DFT results

r2SCAN + spin-orbit coupling gives electrons in Mg4P6N12Se (I-43m) a maximum power factor divided by relaxation time at 300 K of 2.8 ×10¹⁰ W/(m K² s), a maximum power factor divided by relaxation time at 600 K of 7.4 ×10¹⁰ W/(m K² s) and a maximum power factor divided by relaxation time at 900 K of 17 ×10¹⁰ W/(m K² s).

DFT-r2SCAN predicts that CsEuCr2O8 (P-3m1) has a m_n* parallel to the (001) plane of 11 m₀.

DFT-r2SCAN predicts that ScCo3Ge2 (P6/mmm) has a main component V_zz of the EFG tensor at Sc of 0.13 ×10²¹ V/m², a (V_xx − V_yy)/V_zz at the Sc site of 0.38, a Sc quadrupolar coupling constant C_Q (absolute value) of 0.703 MHz, a highest Sc NQR frequency of 0.149 MHz, a main component V_zz of the EFG tensor at Co of 4.55 ×10²¹ V/m² and a (V_xx − V_yy)/V_zz at the Co site of 0.82.

r2SCAN+rVV10 predicts that Sc2GeBr2 (R-3m) has a mean on-site interatomic force constant (IFC) for Sc of 114 N/m, a mean on-site interatomic force constant (IFC) for Ge of 146 N/m and a mean on-site interatomic force constant (IFC) for Br of 64 N/m.

DFT-r2SCAN gives SrAl2O4 (strontium aluminate) (P6_122) a n (E ⊥ c) of 1.663 and a refractive index n_c (E ∥ c) of 1.660. As measured, SrAl2O4 (P21) has a refractive index of 1.663 (at 589 nm, greatest principal value).

DFT-r2SCAN gives Ba2Au12Ga7 (P-3) a computed VBM–CBM gap of 0.00 eV.

DFT (LDA) predicts that PbSe (lead selenide) (P4/nmm) has a computed VBM–CBM gap of 0.00 eV. In the lab, PbSe (Fm-3m) shows a band gap of 0.26 eV (295 K, optical absorption edge).

DFT-r2SCAN predicts that Fe3Si (triiron silicide) (Fm-3m) has an ε″ (interband, 0.5 eV) of 15, an ε″ (interband, 0.75 eV) of 6.1, an ε″ (interband, 1 eV) of 7.8, an ε″ (interband, 1.25 eV) of 11, an ε″ (interband, 1.5 eV) of 17 and an ε″ (interband, 2 eV) of 42.

r2SCAN+rVV10 predicts that Rb2Sc2Bi2S (I4/mmm) has a Sc quadrupolar coupling constant C_Q (absolute value) of 21.0 MHz, a highest Sc NQR frequency of 4.20 MHz, a main component V_zz of the EFG tensor at Bi of -5.60 ×10²¹ V/m², a (V_xx − V_yy)/V_zz at the Bi site of 0.00, a Bi quadrupolar coupling constant C_Q (absolute value) of 57.2 MHz and a highest Bi NQR frequency of 9.53 MHz.

SevenNet-l3i5 (machine-learned potential) predicts that RbSr2TaO5 (Immm) has a bulk modulus B_0 of 95 GPa.

r2SCAN+rVV10 predicts that MoO2(100) with a Ru(0001) overlayer has a separation work of 2.14 J/m², a work of adhesion (lesser of the work of separation and twice the metal surface energy) of 2.14 J/m², a wetting angle of 110 ° and an interface distance d_int of 1.92 angstrom.

r2SCAN+rVV10 with HSE06 band edges predicts that Ag2F(01-11) [P-3m1] on MgBr2(0001) [P-3m1] (remark: this method failed a lab check: a barrier's change between two metals on one substrate) has an electron injection barrier of 1.62 eV and a hole injection barrier of 3.84 eV.

DFT-r2SCAN gives Ag2CdSiS4 (I-42m) a frequency of the strongest Raman-active phonon of 388 cm^-1, an area percentage of the strongest Raman peak of 22, a scattering efficiency of the strongest Raman-active phonon of 650 ×10⁻⁹ per cm per sr, a Raman scattering efficiency integrated over the whole spectrum of 3000 ×10⁻⁹ per cm per sr and a mean optical dielectric constant of 5.86.

PET-OMAD-S+D3(BJ) (machine-learned potential) gives Hg3SeTe2 (I-4m2) (+1.2% [100]/[001] shear strain) an E_strained − E_unstrained of 0.250 meV per atom and a shear stress of 0.213 GPa.

r2SCAN+rVV10 predicts that BaCu2BiSb (P4/nmm) has an average QTAIM charge of Ba of 1.26 e, an average QTAIM charge of Cu of -0.12 e, an average QTAIM charge of Bi of -0.31 e and an average QTAIM charge of Sb of -0.72 e.

r2SCAN + spin-orbit coupling predicts that Sn(SCN)2 (P-1) has a spin splitting of the valence band of 0.00 meV, a spin-splitting coefficient α_VB of 0.00 eV Å, a spin splitting of the conduction band of 0.00 meV and a linear spin-splitting coefficient of the conduction band of 0.00 eV Å.

r2SCAN+U gives CsFeAsF6 (C2) an average QTAIM charge of Cs of 0.95 e, an average QTAIM charge of Fe of 1.57 e, an average QTAIM charge of As of 2.06 e and an average QTAIM charge of F of -0.76 e.

r2SCAN+rVV10 gives NaCa2BiCl8 (P2/m) an E_hull of 19 meV per atom, a cohesive energy per atom of 3.70 eV/atom, a crystallographic density D_x of 3.00 g/cm^3 and a formation enthalpy with spin-orbit coupling of -2.116 eV/atom.

r2SCAN+U+rVV10 shifted to the HSE06 gap predicts that PbCuMn2Cl8 (Cmmm) has a computed onset energy in excess of the band gap E_g of 0.04 eV, a threshold energy for direct absorption of 10 per micrometer of 2.13 eV, an optical absorption coefficient for vertical transitions at a wavelength of 589 nm of 8.4 per μm and an ideal solar conversion efficiency of a 0.5 micron thick PV cell without phonon-assisted absorption of 27.3 %.

rVV10 predicts that a sheet of Ag2WSe4 (I-42m) (1 layer) has a cleavage energy of 0.38 J/m².

r2SCAN+rVV10 predicts that CsMnPaSe4 (P21/m) has a largest local spin moment inside an integration sphere of 3.98 μ_B.

DFT-r2SCAN gives SrAgAl (Pnma) an occupation n_4d per Ag atom of 9.8, an Ag 4d-band center vs. E_F (occupied states) of -5.35 eV, an occupation n_3p per Al atom of 2.8 and an Al 3p-band center vs. E_F (occupied states) of -2.02 eV.

PET-OMat-S+D3(BJ) (machine-learned potential) gives W3MoS2Se6 (P3m1) (biaxial ε_∥ = -0.75%, (0001) plane) an E_strained − E_unstrained of 1.603 meV per atom and a mean biaxial stress (tension positive) of -1.786 GPa.

DFT-r2SCAN gives InTiSe2 (R3m) a mean Bader atomic volume of indium of 28.7 Å3, a mean Bader atomic volume of titanium of 9.8 Å3 and a mean Bader atomic volume of selenium of 27.6 Å3.

DFT-HSE06 gives K3Nd3US8 (R-3m) (remark: 4f levels left out) a computed E_g (direct) of 2.59 eV.

DFT-r2SCAN gives MgBeSe2 (I-42d) an E_hull of 44 meV per atom, a cohesive energy per atom of 3.80 eV/atom and a crystallographic density D_x of 3.72 g/cm^3.

r2SCAN with HSE06 band edges gives the Fe_i defect in Ge (germanium) (at the chemical potential limit most favorable to the defect) (remark: further charges may be stable) an E_form (E_F at midgap) of 2.65 eV.

r2SCAN+rVV10 shifted to the HSE06 gap predicts that C24H34Cl4N2O4Ti (P-1) has a principal refractive index at 589 nm (57° from a) of 1.69, a principal refractive index at 589 nm (35° from a) of 1.98 and a refractive index n at 42° from [010] (λ = 589 nm) of 2.12.

r2SCAN+rVV10 predicts that the CdSe(110) [F-43m]/CdZnTe2(100) [P-4m2] [zincblende (110)] interface, coincidence cell 3 (remark: this method missed its lab check) has a valence band offset ΔE_v (positive if lower in CdZnTe2) of -0.71 eV and a conduction band offset ΔE_c (positive if lower in CdZnTe2) of -0.92 eV.

DFT-r2SCAN predicts that Y2CoIrB2N2 (P-4m2) has a D(E_F) of 0.19 per eV per atom.

r2SCAN shifted to the HSE06 gap predicts that RbNa2B6O10Br (Pnma) has a n (E ∥ a, λ = 589 nm) of 1.58, a refractive index n along [010] at λ = 589 nm of 1.59 and a refractive index at 589 nm for light polarized along c of 1.59.

r2SCAN + spin-orbit coupling predicts that electrons in NaGeTaO5 (C2/c) has a thermoelectric power (TEP) at 900 K with doping of 1e+18 per cubic centimetre of -642 μV K⁻¹, a thermoelectric power (TEP) at 900 K with doping of 1e+19 per cubic centimetre of -444 μV K⁻¹, a thermoelectric power (TEP) at 900 K with doping of 1e+20 per cubic centimetre of -256 μV K⁻¹ and a thermoelectric power (TEP) at 900 K with doping of 1e+21 per cubic centimetre of -116 μV K⁻¹.